DFT results

C22H20N6NiS4 [P-1] | HSE06 | computed E<sub>g</sub>: 2.02 eV
HfSnS<sub>2</sub>Te<sub>2</sub> [P-3m1], (0001) in-plane biaxial strain of -1% | HSE06+D3(BJ) | computed E<sub>g</sub>: 0.00 eV
Rb<sub>2</sub>LaOsO<sub>6</sub> [Fm-3m] | r2SCAN | computed E<sub>g</sub>: 0.00 eV
LaIrPd [Imma] | LDA | computed E<sub>g</sub>: 0.00 eV
Sr<sub>2</sub>AgCuO<sub>4</sub> [P4/mmm] | r2SCAN | computed E<sub>g</sub>: 0.00 eV
Li2SOH2 [Pmn21] | DSH | computed E<sub>g</sub>: 6.09 eV
HfSe [P-6m2] | HSE06 | computed E<sub>g</sub>: 0.00 eV
Ba<sub>2</sub>HfZrO<sub>6</sub> [P4/mmm], (001) plane strained biaxially by -2.4%, remaining dimensions unchanged | mBJ | computed E<sub>g</sub>: 4.55 eV
C<sub>4</sub>H<sub>6</sub>CuO<sub>6</sub> [P2<sub>1</sub>/c] | HSE06 | computed E<sub>g</sub>: 4.38 eV
lanthanum(III) selenide [P2<sub>1</sub>/m] | QSGW | computed E<sub>g</sub>: 1.77 eV; vs experimental value: La2Se3 (I-43d): band gap 2.3 eV
HfAgCuIn, (110) film, about 14 Å thick, with Li for the outermost Ag | HSE06 | computed E<sub>g</sub>: 0.00 eV
Y3GaO6 [R3] | HSE06 | computed E<sub>g</sub>: 5.91 eV; vs experimental value: Y3GaO6 (Cmc21): band gap 5.49 eV (powder, UV-visible absorption)
InAlN<sub>2</sub> [Pmm2] | HSE06 | computed E<sub>g</sub>: 2.00 eV; vs experimental value: Al0.5In0.5N (alloy, wurtzite, P63mc): optical gap 2.56 eV (film, sputtered on sapphire, degenerate n-type 10^20-10^21 cm-3, Burstein-Moss shifted)
Na<sub>2</sub>SnBi [Pbcm] | r2SCAN+rVV10 | computed E<sub>g</sub>: 0.00 eV
TiMoC(110) surface [I4<sub>1</sub>md], 4.5 Å thick film | r2SCAN+SOC | computed E<sub>g</sub>: 0.00 eV
niobium oxytriiodide [C2] | GW (G₀W₀@r2SCAN) | computed E<sub>g</sub>: 1.98 eV
CaMnCuC [P4/nmm] | r2SCAN | computed E<sub>g</sub>: 0.00 eV
NbW<sub>2</sub>MoS<sub>8</sub> [P3m1], -1.2% axial strain in the [1-100] direction | r2SCAN+rVV10 | computed E<sub>g</sub>: 0.00 eV
monoclinic zinc tungstate, +1.2% axial strain in the [001] direction | GW (G₀W₀@HSE06) | computed E<sub>g</sub>: 4.92 eV
Ba<sub>3</sub>SrCa<sub>4</sub>Si<sub>4</sub> [Pm] | HSEsol | computed E<sub>g</sub>: 0.67 eV
Sr<sub>3</sub>Sc<sub>2</sub>O<sub>5</sub>Te [P4/mmm] | HSE06 | computed E<sub>g</sub>: 3.18 eV
K<sub>2</sub>SnSbH [P2<sub>1</sub>/m] | HSE06 | computed E<sub>g</sub>: 0.95 eV
BaSrAu<sub>6</sub>Ga<sub>4</sub> [P6/mmm] | HSE06 | computed E<sub>g</sub>: 0.00 eV
gadolinium oxyhydride [F-43m] | HSE06 | computed E<sub>g</sub>: 4.69 eV